* Cs$_2$CaAt$_2$Cl$_2$ [I4/mmm, tetragonal]: r2SCAN+rVV10 shifted to the HSE06 gap refractive index at 589 nm (across c) 1.86, refractive index at 589 nm (along c) 1.90
* monoclinic SnHgAg2Te2Se2 [C2, #5]: r2SCAN+rVV10 electron density of states mass 0.073 m_e, effective density of conduction states at 300 K 5e+17 per cm³, distance to the next conduction band 1.92 eV, hole mass 0.68 m_e, hole density of states mass 1.2 m_e, effective density of valence states at 300 K 3.4e+19 per cm³
* ZrRhAs [Pnma, orthorhombic]: r²SCAN bulk modulus 189 GPa
* C$_4$H$_{12}$N$_2$O$_{10}$P$_2$V$_2$(011) surface [P2$_1$/c, monoclinic], O termination above H, from the bulk band edges: HSE surface ionization energy 6.8 eV
* TaIrCo [P6$_3$/mmc, hexagonal]: GGA-PBEsol formation energy -0.5 eV per atom
* orthorhombic Ag2GeHgO4 [Fmm2, No. 42]: r²SCAN colour CIELAB (L*) 45, colour CIELAB (a*) 1, colour CIELAB (b*) -1, colour CIELAB (C*) 1
* LaYBi [I4/mmm]: r2SCAN+rVV10 interband ε2 (3 eV) 11, interband ε2 (5 eV) 9.8
* C4H3RuO4P [Cc]: r2SCAN+rVV10 formation energy -0.5 eV per atom
* Ag2HgSnS4 [I-42m], (110) surface, ending in half a plane of Ag over S: r2SCAN+rVV10 surface energy 0.5 J/m²
* InTeSe$_3$ [P2$_1$/m, monoclinic]: r2SCAN+rVV10 plasma frequency 1.32 eV, rms Fermi velocity 4.31 ×10⁵ m/s, resistivity times mean free path 125 ×10⁻¹⁶ Ω m², lowest plasma frequency 0.25 eV, highest plasma frequency 2.09 eV, resistivity times mean free path along best axis 50.6 ×10⁻¹⁶ Ω m²
* film of Pd(111) on ZrO$_2$(101) (tetragonal zirconia structure): r2SCAN+rVV10 (remark: this method failed a lab check: a work of adhesion's change between two substrates) work of separation 1.33 J/m², work of adhesion (at most twice the metal's surface energy) 1.33 J/m², contact angle 107 degrees
* Mg4AlGa3S10 [Cm]: rev-vdW-DF2 hole mass (harmonic mean over directions) 0.797 m_e, energy of mixing from Mg2Ga2S5 and Mg2Al2S5 in the P-3m1 structure 0.219 meV/atom
* GdCoSi2 [Cmcm]: r²SCAN volume 16 Å³ per atom
* Ti3Mo3CN2 [P31m]: HSE (remark: doubtful: it includes the strain energy of another functional's geometry) formation energy -0.8 eV per atom
* Na$_2$LiNpBr$_6$ [R3, rhombohedral]: r2SCAN+rVV10 magnetisation 0.16 T
* Y$_3$Au$_4$Ga$_7$ [C2/m, monoclinic]: r²SCAN states at Fermi level with spin-orbit coupling 0.28 per eV per atom
* Sr$_7$Ir$_4$O$_{15}$ [P2$_1$, monoclinic]: r²SCAN energy above hull 0.0 meV/atom, cohesive energy 5.35 eV/atom, density 7.45 g/cm³, formation energy with spin-orbit coupling -2.149 eV/atom
* LaYAl3 [Cmcm]: r²SCAN absorption of a small sphere in water (400 to 700 nm) 19 μm²/μm³, absorption of a small sphere in water (700 to 1350 nm) 6.3 μm²/μm³
* VAs [Cmcm], double counting: fixed, kelvin: 300: PBEsol+DMFT at 300 K with a fixed double counting, paramagnetic paramagnet's gap by DMFT 0.0 eV, mass enhancement by DMFT 2.30, electronic heat capacity coefficient γ by DMFT, per formula unit 13.0 mJ/(mol K²), paramagnet's largest lasting local moment along one axis by DMFT 0.60 μB, largest instantaneous local moment along one axis by DMFT 2.07 μB [measured: VAs (Pnma): band gap = 0 eV (metallic, no gap)]
* RhSiTe$_3$ [R$\bar{3}$, rhombohedral]: r2SCAN+rVV10 electrons per atom (filled shells, Rh 4d) 8.3, band centre from the valence band top (filled shells, Rh 4d) -2.52 eV, electrons per atom (filled shells, Si 3p) 2.6, electrons per atom (filled shells, Te 5s) 1.8, band centre from the valence band top (filled shells, Te 5s) -11.34 eV, electrons per atom (filled shells, Te 5p) 4.1
* ZrNi$_8$Zn$_3$ [P3m1, trigonal]: r²SCAN net magnetic moment 0.2 μB per atom
* WMoO$_6$ [P2$_1$, monoclinic]: r2SCAN+U+rVV10 net magnetic moment 0.0 μB per atom
* NiGaP [F-43m]: r²SCAN formation energy -0.3 eV per atom
* Y3Co2Si4 [C2/m]: r²SCAN elastic constant (C46) 1.2 GPa